| compound | volume of the conventional unit cell, measured |
|---|---|
| USi2 (P6/mmm, 3 atoms per cell, diffraction) | 60.24 Å³, or 20.08 Å³ per atom |
| C5H11ON4Cl (P21, Z = 2, 150 K, diffraction) | 402.3 Å³, or 9.14 Å³ per atom |
| Hf5In4Rh2 (Pbam, Z = 2, diffraction) | 437.4 Å³, or 19.88 Å³ per atom |
| Ga2HgS4 (I-4, Z = 2, diffraction) | 310.9 Å³, or 22.21 Å³ per atom |
| HoB7Mo3 (Pnma, 44 atoms per cell, diffraction) | 438.4 Å³, or 9.96 Å³ per atom |
| Sr3(PO4)2 (rhombohedral, R-3m, 39 atoms per cell, hexagonal axes) | 497.7 Å³, or 12.76 Å³ per atom |
| Rb2NaInF6 (cubic elpasolite, Fm-3m, 40 atoms per cell) | 652.6 Å³, or 16.32 Å³ per atom |
| C12H16IN (P212121, Z = 4, 100 K, diffraction) | 1250 Å³, or 10.42 Å³ per atom |
| PtNi3 (L1_2, Pm-3m, Z = 1) | 48.63 Å³, or 12.16 Å³ per atom |
| Cs2NaTbBr6 (elpasolite (cubic K2NaAlF6 type), Fm-3m, Z = 4, powder X-ray diffraction) | 1456 Å³, or 36.40 Å³ per atom |
| CoCr2O4 (spinel, Fd-3m, Z = 8, X-ray diffraction) | 578.4 Å³, or 10.33 Å³ per atom |
| Pb (fcc, Fm-3m, 4 atoms per cell, 293 K) | 120.6 Å³, or 30.14 Å³ per atom |
| K2AlF5 (K2AlF5-1, Cs2MnF5 type, P4/mmm, Z = 1, approximate, rounded value) | 131.9 Å³, or 16.48 Å³ per atom |
| CrSe2 (octahedral coordination, P-3m1, Z = 1) | 59.18 Å³, or 19.73 Å³ per atom |
| SrGeAu3 (P4/nmm, 10 atoms per cell, 295 K, diffraction) | 216.3 Å³, or 21.63 Å³ per atom |
| K3GdP2O8 (P21/m, 28 atoms per cell, 293 K, diffraction) | 393.6 Å³, or 14.06 Å³ per atom |
| Cs3Cu2Br5 (Pnma, 40 atoms per cell, diffraction) | 1427 Å³, or 35.68 Å³ per atom |
| TaRh3 (Pm-3m, 4 atoms per cell) | 57.51 Å³, or 14.38 Å³ per atom |
| SrPd5 (P6/mmm, Z = 1, diffraction) | 112 Å³, or 18.66 Å³ per atom |
| Rb2TiCl6 (K2PtCl6 type (J1_1), Fm-3m, Z = 4) | 982.1 Å³, or 27.28 Å³ per atom |
| KNbO3 (E2_1 (perovskite type), Pm-3m, Z = 1, listed as cubic, diffraction) | 64.96 Å³, or 12.99 Å³ per atom |
| Sr6BP5O20 (I-4c2, Z = 4, 298 K, diffraction) | 1820 Å³, or 14.22 Å³ per atom |
| Pb5(VO4)3F (apatite, P63/m, 42 atoms per cell, powder, X-ray Guinier camera) | 648.4 Å³, or 15.44 Å³ per atom |
| Na5Y(WO4)4 (I41/a, 104 atoms per cell, 300 K, powder XRD) | 1483 Å³, or 14.26 Å³ per atom |
| C7H8N2O2 (P-1, Z = 2, 223 K, diffraction) | 383.8 Å³, or 10.10 Å³ per atom |
| Rb3V2Br9 (P63/mmc, 28 atoms per cell) | 875 Å³, or 31.25 Å³ per atom |
| CdI2 (P3m1, 45 atoms per cell, diffraction) | 1596 Å³, or 35.47 Å³ per atom |
| LaFeO3 (Pnma, Z = 4, powder XRD) | 242.6 Å³, or 12.13 Å³ per atom |
| Cr (γ (A12), I-43m, 58 atoms per cell, electrolytic) | 663.1 Å³, or 11.43 Å³ per atom |
| Mg2TiO4 (alloy, Fd-3m, Z = 8, powder X-ray diffraction) | 601.6 Å³, or 10.74 Å³ per atom |
| PuAl2 (Cu2Mg type, Fd-3m, Z = 8, Al-rich) | 483.4 Å³, or 20.14 Å³ per atom |
| Tb2Hf2O7 (pyrochlore, Fd-3m, Z = 8) | 1141 Å³, or 12.97 Å³ per atom |